Calculations on C2N2O6S2 in C2/c, #15 with rVV10 yield a volume per atom of 13 Å3/atom.

Calculations on Ir2Pt in I4/mmm with DFT (PBEsol) yield a basal-plane ρλ of 4.007 10⁻¹⁶ Ω m² and a c-axis resistivity–mean free path product of 5.168 10⁻¹⁶ Ω m².

With r2SCAN with HSE06 band edges, we obtain for an O interstitial (O_i) in tetragonal LaO4V in I41/amd, #141 an unpaired electron count at charge +3 of 1, an unpaired electron count at charge +2 of 0.00, an unpaired electron count at charge +1 of 1, an unpaired electron count at charge 0 of 0.00 and an unpaired electron count at charge -2 of 0.00.

With r2SCAN meta-GGA, we obtain for the (11-20) surface of skutterudite Co2Ge3S3 in R-3, #148 (Ge2S2 termination above Co4Ge2S2, from the bulk band edges) a valence band maximum below the vacuum level of 4.9 eV.

With r2SCAN meta-GGA, we obtain for CaIn8 in I4/mmm, #139 a Ca-site Vzz of 0.19 ×10²¹ V/m², a Ca quadrupolar asymmetry parameter ηQ of 0.00, a magnitude of e²qQ/h at the Ca site of 0.188 MHz and a maximum calcium nuclear quadrupole resonance (NQR) frequency of 0.040 MHz.

With r2SCAN meta-GGA, we obtain for B6Co22Sb in Fm-3m, #225 an average QTAIM atomic volume of Co of 10.3 Å^3, an average QTAIM atomic volume of B of 7.6 Å^3 and an average QTAIM atomic volume of Sb of 15.0 Å^3.

With r2SCAN meta-GGA, we obtain for NbO4Tb in P2/c, #13 a shear elastic modulus of 71 GPa and an E-modulus of 187 GPa.

Calculations on C10H12IN3O6S in P21/m, #11 with r2SCAN+rVV10 yield an electron DOS effective mass of 16 m₀, an electron effective density of states (Nc) at 300 K of 1.6e+21 cm⁻³, a ΔE to next CB of 0.00 eV, an effective mass (holes) of 4.4 m₀, a density of states effective mass of holes of 4.8 m₀ and an effective DOS Nv (T = 300 K) of 2.6e+20 cm⁻³.

With r2SCAN shifted to the HSE06 gap, we obtain for K2O14Pu3Te2 in P-1, #2 a zero-frequency electronic refractive index of 1.99, a clamped-ion dielectric permittivity ε(∞) of 3.97, an index of refraction n for 589 nm light of 2.11, a zero-frequency electronic birefringence Δn(0) of 0.156, a birefringence (λ = 589 nm) of 0.245 and an absorption threshold for vertical transitions at α = 1 μm⁻¹ of 2.71 eV.

With r2SCAN meta-GGA, we obtain for B2BeLi2O5 in C2/c, #15 a distance to the convex hull of 33 meV atom⁻¹, a cohesive energy per atom of 5.97 eV/atom and a crystal density of 2.34 g cm⁻³.

Calculations on Fr2O5Se2 in Cm, #8 with r2SCAN+rVV10 yield a distance to the convex hull of 0.0 meV atom⁻¹, a crystal density of 5.73 g cm⁻³ and a formation enthalpy with spin-orbit coupling of -1.351 eV/atom.

Calculations on Na4ZnBr6 in Cc with r2SCAN+rVV10 yield a volume per atom of 30 Å3/atom.

Calculations on cervantite (O2Sb) with SCAN yield a lattice parameter along the a axis of 5.460 Å, a cell parameter along the b axis of 4.831 Å and a c-axis lattice parameter of 11.837 Å. Measurements on it find a = 5.456, b = 4.814, c = 11.787 Å (diffraction, on the paper's own axes).

With r2SCAN+U, we obtain for MnO6Y2Zn in P21/c, #14 an average spin moment ms per Mn site including the moments it induces of 3 Bohr magnetons.

With r2SCAN+U, we obtain for AlCu2FeO4 in P-3m1, #164 (at a temperature of 300 K) a κL of 30 W/m·K, a lattice thermal conductivity without isotope scattering of 30 W/m·K, a lattice thermal conductivity including grain-boundary scattering (100 nm grains) of 14 W/m·K, a thermal diffusivity due to phonons of 10 mm²/s, an isochoric volumetric heat capacity of 2.93 MJ/(m³ K) and an anharmonic phonon line width in % of frequency (heat-capacity-weighted average) of 1.7.

With r2SCAN meta-GGA, we obtain for HfCu4Zn in F-43m a shear elastic modulus of 71.9 GPa, an E-modulus of 187 GPa, a Poisson's ratio ν of 0.30, a crystal density of 10.3 g cm⁻³, an inverse volume compressibility of 154 GPa and an A^U of 0.26.

With HSE06+SOC, we obtain for n-type conduction in CuInS2SeZr in Cmcm, #63 a thermoelectric power at 900 K and a carrier density of 1e+18 cm⁻³ of -612 μV/K, a thermoelectric power at 900 K and a carrier density of 1e+19 cm⁻³ of -541 μV/K, a thermoelectric power at 900 K and a carrier density of 1e+20 cm⁻³ of -344 μV/K and a thermoelectric power at 900 K and a carrier density of 1e+21 cm⁻³ of -149 μV/K.

With r2SCAN meta-GGA, we obtain for the O–Si complex (O_i–Si_Hf) in HfO4Zr in Pc, #7 (chemically ordered alloy) (remark: some electrons of Si_Hf–O_i(-4) may be the host's own; Si_Hf–O_i(-4) may not be converged) a transition level (2-/4-) above Ev of 4.56 eV.

Calculations on KSrBiCl6 in P-31c with r2SCAN+rVV10 yield an average partial charge on potassium by Bader partitioning of 0.88 e, an average partial charge on strontium by Bader partitioning of 1.63 e, an average partial charge on bismuth by Bader partitioning of 1.77 e and an average partial charge on chlorine by Bader partitioning of -0.71 e.

With the study of adsorption in HSE06 (starting from r2SCAN's structures), we obtain for the (110) surface of AgGaSe3Zn in I-42d, #122 (slab: large) an energy of adsorption of CO from the Heyd–Scuseria–Ernzerhof (HSE06) functional of -0.19 eV.

Calculations on Br6KTiV in C2/c, #15 with r2SCAN+U+rVV10 yield an average QTAIM atomic volume of K of 21.9 Å^3, an average QTAIM atomic volume of Ti of 10.4 Å^3, an average QTAIM atomic volume of V of 12.2 Å^3 and an average QTAIM atomic volume of Br of 38.3 Å^3.

With r2SCAN0, we obtain for As2GaIn3Sb2 in Fmm2, #42 (under biaxial strain of +1.5% in the (001) plane) a theoretical minimum vertical band gap of 1.062 eV.

With r2SCAN+SOC, we obtain for InGaNSb in Pmn21 a volume per atom of 21 Å3/atom.

With r2SCAN meta-GGA, we obtain for Tutton salt Tl2Cu(SO4)2·6H2O a shear elastic modulus of 9.4 GPa, an E-modulus of 25.4 GPa, a Poisson's ratio ν of 0.35, a crystal density of 3.79 g cm⁻³, an inverse volume compressibility of 27.2 GPa and an A^U of 0.86.

With r2SCAN+rVV10 with HSE06 band edges, we obtain for Zn on the Mg site (ZnMg) in α-Bi2Mg3 in P-3m1, #164 (2d (1/3, 2/3, z) with z = 0.37, growth limit where the defect's ΔHf is lowest) a formation energy (charge 0, Fermi level at VBM) of 0.19 eV.

Calculations on Br2O4Pb2SnTe in Amm2, #38 with HSE06 hybrid DFT yield an electron effective mass of 0.32 m₀.

With r2SCAN+rVV10, we obtain for MoO8V2 in Cm, #8 a per-atom electron population of the occupied V(3d) states of 2.9, a DOS-weighted average of E − E_VBM over occupied V 3d states of -3.38 eV, a per-atom electron population of the occupied Mo(4d) states of 3.3, a DOS-weighted average of E − E_VBM over occupied Mo 4d states of -4.63 eV, a per-atom electron population of the occupied O(2p) states of 4.7 and a DOS-weighted average of E − E_VBM over occupied O 2p states of -2.58 eV.

Calculations on Au2Ti3W in P4/mmm, #123 with MACE-MPA-0 (machine-learned potential) yield a lowest zone-center optical phonon frequency (negative if imaginary) of 57.81 cm-1.

With DFT (PBEsol), we obtain for BiCa2Cu in Immm, #71 a volume per atom of 26 Å3/atom.

Calculations on Zr2AuAl2 in C2/m with r2SCAN meta-GGA yield an average QTAIM atomic volume of Zr of 16.8 Å^3, an average QTAIM atomic volume of Au of 30.2 Å^3 and an average QTAIM atomic volume of Al of 16.0 Å^3.

Calculations on CuFe5Rh6 in Cmmm, #65 with r2SCAN+SOC yield a magnetocrystalline anisotropy constant of 0.29 MJ/m³, an E_MAE of 0.057 meV per magnetic atom, a magnetic anisotropy field HK of 0.43 T, a magnetic hardness parameter κ of 0.36, a theoretical (BH)_max of 425 kJ/m³ and a spin magnetisation of 1.67 T.

With DFT-LDA, we obtain for Cd6Co in R-3, #148 a magnetic moment of 0.1 μB per atom.